{"formula": "ordered Ge1.5Si0.5C", "sg": "P63/mmc", "xc": "PBEsol", "remark": "without LO-TO splitting", "highest-frequency Γ mode without LO–TO splitting [cm-1]": 377}
{"formula": "zincblende BeSe", "sg": "F-43m", "case": "at a pressure of 5 GPa", "experiment": "BeSe (F-43m): highest zone-centre phonon 501 cm⁻¹ (film, Raman scattering)", "xc": "GFN1-xTB (tight binding)", "remark": "without LO-TO splitting", "highest-frequency Γ mode without LO–TO splitting [cm-1]": 593}
{"formula": "WTaGe2Si2", "sg": "P4mm", "xc": "PBEsol", "remark": "without LO-TO splitting", "highest-frequency Γ mode without LO–TO splitting [cm-1]": 358}
{"formula": "wurtzite AlSb", "experiment": "AlSb (F-43m): highest zone-centre phonon 319 cm⁻¹ (infrared reststrahlen reflectivity)", "xc": "PET-OMAD-S (machine-learned potential)", "remark": "without LO-TO splitting", "highest-frequency Γ mode without LO–TO splitting [cm-1]": 318}
{"formula": "F4KOTa", "sg": "Immm", "xc": "r²SCAN", "remark": "without LO-TO splitting", "highest-frequency Γ mode without LO–TO splitting [cm-1]": 642}
{"formula": "rock-salt HfN", "sg": "Fm-3m", "case": "-0.8% uniaxial strain along [110]", "xc": "PET-OMat-S (machine-learned potential)", "remark": "without LO-TO splitting", "highest-frequency Γ mode without LO–TO splitting [cm-1]": 482}
{"formula": "AuPO4", "sg": "Ibam", "xc": "r2SCAN+rVV10", "remark": "without LO-TO splitting", "highest-frequency Γ mode without LO–TO splitting [cm-1]": 1074}
{"formula": "C2SiTi", "sg": "P-4m2", "xc": "PET-OMat-S (machine-learned potential)", "remark": "without LO-TO splitting", "highest-frequency Γ mode without LO–TO splitting [cm-1]": 732}